Simulation summary

Q: What does the study of a defect in HSE06 (with r2SCAN's lattice and size correction) give for the point defect W(Nb) in monoclinic fergusonite-type HoNbO4 (remark: 4f levels left out)?
A: The acceptor transition level of the defect above the valence band maximum (HSE06) is 4.63 eV, the HSE06 trap depth of the deepest defect level, relative to the nearest band edge is 1.48 eV and the dopant donor level below the CBM (HSE06) is 1.48 eV.

Task: estimate the HSE06+D3 result for CaPS3 (space group R-3) (+4.5% strain along [1-100], no Poisson relaxation).
Answer: average nearest-neighbour interatomic distance 2.191 Å, shortest center-to-vertex distance in the Ca coordination polyhedron 2.850 Å and d_max from Ca to its first coordination shell 2.958 Å

Q: What does DFT-HSE06 give for the point defect Cd(Ge) in wurtzite-derived CdGeN2 (remark: further charges may be stable)?
A: The (−/0) level relative to the valence band maximum is 1.03 eV, the (−/0) level's depth below the conduction band minimum is 1.23 eV, the (2−/−) level relative to the valence band maximum is 1.56 eV and the (2−/−) level's depth below the conduction band minimum is 0.70 eV.

Task: estimate the DFT-r2SCAN result for ScGa3N4 (11-1) (space group Cm) (Ga2N2 termination above ScGaN2, from the bulk band edges).
Answer: VBM depth below vacuum 6.39 eV

Q: What does r2SCAN+rVV10 give for F-43m InAs(100) on F-43m InP(100), fit 2?
A: The minimum film–substrate interatomic distance is 2.55 Å.

Task: estimate the DFT-HSE06 result for GaAl2N3 (space group Cmc2_1).
Answer: calculated energy gap 4.80 eV
In experiments on GaAl2N3 (alloy, P63mc), the band gap is 4.87 eV (film, optical transmittance and reflectance).

Q: What does DFT-r2SCAN give for In7Bi (space group I4/mmm)?
A: The perceptual lightness L* is 94, the a* is 0.00, the b* is 0.00 and the chroma (C*ab) is 0.00.

Task: estimate the r2SCAN+rVV10 result for Zr3In (210) (space group P4/mmm).
Answer: surface energy σ 1.88 J/m^2

Task: estimate the DFT-r2SCAN result for BaGa4 (space group I4/mmm).
Answer: perceptual lightness L* 81, a* 1, b* -3 and chroma (C*ab) 4

Q: What does DFT-r2SCAN give for the O 1s core level of SrZnO2 (space group Pnma) (reference: IrO2, in space group 136)?
A: The BE relative to the VBM is 528.24 eV, the core-level ΔEb is -1.76 eV, the core-level shift excluding final-state screening is -3.25 eV and the screening contribution to the core-level shift is 1.49 eV.

Task: estimate the DFT-r2SCAN result for La8Ga2Si (space group C2/m).
Answer: number of electrons in occupied 4p states per Ga atom 2.1, DOS-weighted average of E − EF over occupied Ga 4p states -1.33 eV, number of electrons in occupied 3p states per Si atom 2.7 and DOS-weighted average of E − EF over occupied Si 3p states -2.09 eV

Task: estimate the DFT-HSE06 result for TlCuSbS3 (space group Cmcm).
Answer: calculated energy gap 0.00 eV